Simulation summary

Calculations on delafossite copper gallium oxide (No. 166) with hybrid DFT (HSE06) yield a bulk modulus in HSE06 of 170 GPa, a shear modulus in HSE06 of 63 GPa and a Young's modulus in HSE06 of 169 GPa. In the lab, it shows a bulk modulus of 202 GPa (delafossite, powder).
With hybrid DFT (HSE06), we obtain for Nb4As3 (No. 63) a bulk modulus in HSE06 of 183 GPa, a shear modulus in HSE06 of 99 GPa and a Young's modulus in HSE06 of 253 GPa.
Calculations on MnV2O5 (No. 63) with hybrid DFT (HSE06) yield a bulk modulus in HSE06 of 106 GPa, a shear modulus in HSE06 of 34 GPa and a Young's modulus in HSE06 of 93 GPa.
With hybrid DFT (HSE06), we obtain for CdInAlTe4 (No. 82) a bulk modulus in HSE06 of 25.8 GPa, a shear modulus in HSE06 of 16 GPa and a Young's modulus in HSE06 of 39 GPa.